By experiment, one obtains for C7H7N3OS (P-1, Z = 2, 100 K, diffraction) a cell volume of 394.5 Å³.
By experiment, one obtains for NaLuS2 (α-NaFeO2 type, R-3m, hexagonal axes, Z = 3, X-ray diffraction) a cell volume of 259.7 Å³.
By experiment, one obtains for SnSb2Te4 (trigonal layered R-3m, R-3m, hexagonal axes, Z = 3, 300 K, hexagonal setting, powder X-ray diffraction) a cell volume of 669.6 Å³.
Measurements on NdNiO3 (Pnma, Z = 4, diffraction) yield a cell volume of 220.5 Å³.